When the neutral V(Te) defect in Cd3ZnTe4 in P-43m (Te-rich) is calculated with r²SCAN+rVV10, the unrelaxed defect formation energy is 3.98 eV and the change in net magnetic moment is 0.0 μ_B.
When Li7NbO6 in R3 is calculated with DFT (r2SCAN), the frequency of the strongest Raman-active phonon is 738 cm-1, the strongest Raman peak area as % of total spectral area is 37, the scattering efficiency of the strongest Raman-active phonon is 92 ×10⁻⁹ per cm per sr, the Raman scattering efficiency dS/dΩ summed over all modes is 250 ×10⁻⁹ per cm per sr and the average electronic contribution to the dielectric constant is 3.39.
When K2CaNpTe4 in P2/m is calculated with r²SCAN+rVV10, the unsigned on-site spin magnetic moment (Np, w/ SOC) is 3.12 μ_B.
When Ni2O(BO3) in Pnma is calculated with r²SCAN+U, the largest sphere-integrated spin magnetisation is 1.61 μ_B and the energy change from the most favourable altermagnetic order to the most favourable competing order is -9.7 meV per magnetic atom.
When La2InO2 in I4/mmm is calculated with DFT (r2SCAN), the D_calc is 5.93 g/cc, the energy relative to the most stable decomposition products is 20 meV atom⁻¹ and the cohesion energy is 5.85 eV atom⁻¹.
We ran DFT (r2SCAN) on Tl7SbH12 in Pm and found that its plasma energy is 2.38 eV, its RMS Fermi velocity is 5.43 ×10⁵ m/s, its λ × ρ_0 is 51.4 ×10⁻¹⁶ Ω m², its lowest Drude plasma frequency is 0.05 eV, its maximum plasma frequency is 3.08 eV and its product of resistivity and electron mean free path along the most favourable axis is 31.9 ×10⁻¹⁶ Ω m².
We ran hybrid DFT (HSE06) on PbMgNpO6 in P-31c and found that its calculated smallest direct gap is 2.89 eV.
When D019 YAl3 in P63/mmc is calculated with DFT (r2SCAN), the formation energy from the elements is -0.48 eV atom⁻¹. Experimentally, it has a formation enthalpy of -185.6 kJ/mol (Calvet calorimetry).
When Mg5ZnTe6 in P-31m is calculated with DFT (r2SCAN), the atomic volume is 25.9 Å^3/atom.
When KWCl6 in C2/c is calculated with r²SCAN+U+rVV10 shifted to the HSE06 gap, the calculated absorption onset relative to the band gap is 0.12 eV, the optical absorption edge at 10 μm⁻¹ (direct transitions only) is 2.39 eV, the α at 589 nm (direct transitions only) is 0.57 per μm and the ideal PCE at 0.5 μm absorber thickness (direct transitions only) is 18.4 %.
We ran DFT (r2SCAN) on Sr2RhPtIn4 in Amm2 and found that its optical reflectivity R at 450 nm is 48 %, its optical reflectivity R at 550 nm is 46 %, its optical reflectivity R at 633 nm is 52 % and its optical reflectivity R at 650 nm is 55 %.
When Mg2Pd7Sb2 in Imm2 is calculated with DFT (r2SCAN), the interband part of Im ε(ω) at a photon energy of 0.5 eV is 65, the interband part of Im ε(ω) at a photon energy of 0.75 eV is 41, the interband part of Im ε(ω) at a photon energy of 1 eV is 31, the interband part of Im ε(ω) at a photon energy of 1.25 eV is 21, the interband part of Im ε(ω) at a photon energy of 1.5 eV is 23 and the interband part of Im ε(ω) at a photon energy of 2 eV is 15.
When Nb3Mn3C in I41md is calculated with DFT (r2SCAN), the net magnetization is 0.26 T and the electron spin polarisation at ε_F is 11 %.
When Ba9Sn5Br16 in R-3m (wavelength: 555, thickness: 200) is calculated with DFT (r2SCAN), the yellowness (b*) is 19, the chroma in the L*a*b* color space is 19, the solar absorptivity of a planar surface is 66 %, the daylight transmittance at a film thickness of 200 nm is 3 %, the width of the photon-energy range with indefinite permittivity is 0.37 eV and the reflectivity difference ΔR between polarisations at λ = 555 nm is 3 points.
When ZrNbV4 in F-43m (+1% strain applied along the [111] axis) is calculated with DFT (r2SCAN) (remark: without LO-TO splitting), the highest Γ-point phonon frequency is 286 cm-1.
We ran hybrid DFT (HSE06) on a randomly mixed alloy of InGaN (25% In) in P63mc and found that its calculated band gap including spin-orbit coupling is 2.32 eV and its calculated band-gap bowing is 1.35 eV. Measurements on In0.25Ga0.75N (alloy, P63mc) find a band gap of 2.55 eV (film, 105 nm, 295 K, optical transmission).